Computed values

SevenNet-0 (machine-learned potential) run on TiTaW2 (P4mm) (remark: without LO-TO splitting) finished: ω_max(Γ) = 217 cm^-1
r²SCAN+D4 run on CuKrI (P4/nmm) (remark: without LO-TO splitting) finished: ω_max(Γ) = 160 cm^-1
DFT-r2SCAN run on AgAuS (Cmcm, #63) (remark: without LO-TO splitting) finished: ω_max(Γ) = 343 cm^-1
DFT-PBEsol run on magnesite (CMgO3) (R-3c, #167) (remark: without LO-TO splitting) finished: ω_max(Γ) = 1448 cm^-1; vs lab value: highest zone-centre phonon = 1446 cm⁻¹ (single crystal, Raman)
PET-OMAD-S (machine-learned potential) run on AlAs, ε_[001] = -0.8%, uniaxial (remark: without LO-TO splitting) finished: ω_max(Γ) = 352 cm^-1; vs lab value: unstrained AlAs (zinc blende, F-43m): highest zone-centre phonon = 363 cm⁻¹ (Raman)
DFT-r2SCAN run on ordered Hf0.5Ti0.5C (I4_1/amd, #141) (remark: without LO-TO splitting) finished: ω_max(Γ) = 635 cm^-1
DFT-PBEsol run on B1 IRb, P = 1 GPa (remark: without LO-TO splitting) finished: ω_max(Γ) = 88 cm^-1; vs lab value: IRb (Fm-3m): highest zone-centre phonon = 76 cm⁻¹ (film, far-infrared transmission)
DFT-PBEsol run on AlRuTi2 (P3m1, #156) (remark: without LO-TO splitting) finished: ω_max(Γ) = 335 cm^-1
r²SCAN+rVV10 run on AuCsSe (Cmcm, #63) (remark: without LO-TO splitting) finished: ω_max(Γ) = 233 cm^-1
DFT-PBEsol run on nickeline (AsNi) (P6_3/mmc, #194) (remark: without LO-TO splitting) finished: ω_max(Γ) = 297 cm^-1
DFT-PBEsol run on AsB2Sb (R3m, #160), P = 4 GPa (remark: without LO-TO splitting) finished: ω_max(Γ) = 700 cm^-1
PET-OMAD-S (machine-learned potential) run on IPSr2 (R-3m, #166) (remark: without LO-TO splitting) finished: ω_max(Γ) = 217 cm^-1
DFT-PBEsol run on AlB2-type B2Mg (remark: without LO-TO splitting) finished: ω_max(Γ) = 692 cm^-1
DFT (LDA) run on BInN2 (P-4m2, #115) (remark: without LO-TO splitting) finished: ω_max(Γ) = 898 cm^-1
PET-MAD-S 1.6 (machine-learned potential) run on A15 AuTa3 (remark: without LO-TO splitting) finished: ω_max(Γ) = 236 cm^-1
DFT-PBEsol run on BaClI (P4/nmm, #129) (remark: without LO-TO splitting) finished: ω_max(Γ) = 189 cm^-1
DFT-PBE run on Al2As2GaP (I-4m2, #119) (remark: without LO-TO splitting) finished: ω_max(Γ) = 408 cm^-1
GFN1-xTB (tight binding) run on zinc-blende SiGe (F-43m) (remark: without LO-TO splitting) finished: ω_max(Γ) = 332 cm^-1; vs lab value: Si0.5Ge0.5 (diamond-type random alloy, Fd-3m): highest zone-centre phonon = 490 cm⁻¹ (film, 300 K, Raman scattering)
DFT-PBEsol run on N3Sc2Y (I4/mmm, #139) (remark: without LO-TO splitting) finished: ω_max(Γ) = 587 cm^-1
DFT-PBEsol run on hcp Os, P = 3 GPa (remark: without LO-TO splitting) finished: ω_max(Γ) = 227 cm^-1
DFT-PBEsol run on Mo2Ti (I4/mmm, #139) (remark: without LO-TO splitting) finished: ω_max(Γ) = 264 cm^-1
PET-OMat-S (machine-learned potential) run on HgPbSeTe (Pmm2, #25) (remark: without LO-TO splitting) finished: ω_max(Γ) = 125 cm^-1
DFT-PBE run on CaO (remark: without LO-TO splitting) finished: ω_max(Γ) = 257 cm^-1; vs lab value: highest zone-centre phonon = 311 cm⁻¹
DFT (LDA) run on HfMgO3 (P4mm, #99) (remark: without LO-TO splitting) finished: ω_max(Γ) = 675 cm^-1
PET-OMAD-S (machine-learned potential) run on CaGaHSn (P3m1, #156) (remark: without LO-TO splitting) finished: ω_max(Γ) = 1248 cm^-1
DFT-PBEsol run on LiZnGe (P63mc) (remark: without LO-TO splitting) finished: ω_max(Γ) = 322 cm^-1
AM05 run on hexagonal close-packed Y, +1.5% biaxial strain parallel to (0001) (remark: without LO-TO splitting) finished: ω_max(Γ) = 161 cm^-1
DFT-PBEsol run on GeHfN2 (P-6m2, #187) (remark: without LO-TO splitting) finished: ω_max(Γ) = 575 cm^-1
PET-MAD-S 1.6 (machine-learned potential) run on GeTaW (P3m1, #156) (remark: without LO-TO splitting) finished: ω_max(Γ) = 248 cm^-1
DFT-r2SCAN run on Ca3In2P4 (Pnnm, #58) (remark: without LO-TO splitting) finished: ω_max(Γ) = 336 cm^-1
DFT-PBEsol run on rocksalt CsF (Fm-3m, #225) (remark: without LO-TO splitting) finished: ω_max(Γ) = 119 cm^-1; vs lab value: CsF (Fm-3m): highest zone-centre phonon = 127 cm⁻¹ (film, far-infrared transmission)
DFT-HSE06 run on BaF6Mg2 (Fm-3m, #225) (remark: without LO-TO splitting) finished: ω_max(Γ) = 507 cm^-1